1. Ca2Pd2Mg (Immm): DFT-HSE06 computed band gap E_g 0.00 eV
2. BaSrLa2O4 (P4/mmm): DFT-r2SCAN shear modulus of elasticity 55 GPa, E 142 GPa
3. Rb2Te(110) with a Nb3Se4(10-10) overlayer: r²SCAN+rVV10 with HSE06 band edges (remark: this method failed a lab check: a barrier's change between two metals on one substrate) electron injection barrier 1.62 eV, hole injection barrier 0.90 eV
4. InNbO4 (P2/c), +4.5% shear strain between [100] and [010]: DFT-PBEsol (remark: without LO-TO splitting) highest optical phonon frequency at Γ 793 cm^-1; vs measured: unstrained InNbO4 (P2/c): highest zone-centre phonon = 817 cm⁻¹ (powder, Raman spectroscopy)
5. SrAuO2 (C2/m), ε_[010] = -0.5%, uniaxial: WC V/N 15.5 A^3/atom
6. sphene (calcium titanosilicate) (C2/c): SCAN formation enthalpy -3.36 eV per atom; vs measured: CaTiSiO5 (sphene): formation enthalpy = -2603.3 kJ/mol (298 K)
7. amorphous Si2N2O, interstitial O (O_i): DFT-HSE06 (remark: this method missed its lab check in oxides; a learned potential made the glass; only 3 of 6 sites gave a value) standard deviation of the vertical +1 → 0 trap level above the valence band edge, taken over sites 0.61 eV
8. K3V5O14 (P-1): r²SCAN+rVV10 ρ 2.90 g/cm3, ΔE vs. competing phases 44 meV atom⁻¹, cohesive energy per atom 5.59 eV per atom